First-principles data

Within r²SCAN, Zr₂Ni₂Zn (Immm) is found to have a reflectance at 450 nm of 51 %, a reflectance at 550 nm of 52 %, a reflectance at 633 nm of 56 % and a reflectance at 650 nm of 58 %.
LaNiIrAs₂ (P4/nmm) was studied in r²SCAN, where its DOS at E_F with SOC equals 0.27 per eV per atom.
Within GGA-PBEsol, ScF₃ (R-3c) is found to have a bulk elastic modulus of 29 GPa. Measurements on ScF3 (Pm-3m) find a bulk modulus of 61 GPa (290 K, neutron powder diffraction).
Within r²SCAN+rVV10, Ca₆In₂NSe (Fm-3m) is found to have a Se-site V_zz of 0.33 ×10²¹ V/m² and an asymmetry parameter η of the Se EFG tensor of 0.00.
A neutral sulfur-on-phosphorus antisite in a sheet of AlPSiS (48-atom host supercell) was studied in vdW-DF-cx (remark: doubtful: the cell's symmetry or starting geometry may have kept it from a lower structure), where its M_tot per cell equals 0.500 Bohr magnetons and its max. atomic spin moment m_s equals 0.029 Bohr magnetons.
Hf₂Zr₇Rh₂ (C2/m) was studied in r²SCAN, where its spin contribution to the total magnetic moment with SOC equals 0.11 μB per formula unit.
Within r²SCAN, Li₃Pa₃USe₈ (R-3m) is found to have an orbital-resolved DOS at E_F for Pa 6d (eV⁻¹ per Pa atom) of 0.45, an orbital-resolved DOS at E_F for Pa 5f (eV⁻¹ per Pa atom) of 1.06, an orbital-resolved DOS at E_F for U 6d (eV⁻¹ per U atom) of 0.27, an orbital-resolved DOS at E_F for U 5f (eV⁻¹ per U atom) of 0.20 and an orbital-resolved DOS at E_F for Se 4p (eV⁻¹ per Se atom) of 0.051.
Within r²SCAN+rVV10, Na₃PaGe₂Se₆ (C2/m) is found to have a m_h* along a of 0.52 m_0, a hole effective mass along the b axis of 0.62 m_0 and an out-of-plane hole effective mass (⊥ ab) of 4.7 m_0.